Sr$_2$YCu$_2$CoO$_7$ (Fmmm, no. 69) was studied in r2SCAN+U, where its average volume per atom equals 12.9 Å³/atom. When Sr2YCu2CoO7 (Ima2) is measured, the volume is 12.93 Å³/atom (diffraction).

Within DFT (r2SCAN), MgRuSi (I4mm, no. 107) is found to have an average Bader charge of Mg of 1.60 e, an average Bader charge of Ru of -1.56 e and an average Bader charge of Si of -0.04 e.

Y4BiAs2 (Cmcm) was studied in r2SCAN+rVV10, where its μ_0M_s equals 0.020 T and its electron spin polarisation at ε$_F$ equals 5 %.

Within r2SCAN+rVV10, C$_2$H$_{12}$FFeN$_6$O$_8$S$_2$ (C2/c, no. 15) is found to have a total magnetic moment per atom of 0.00 μB per atom.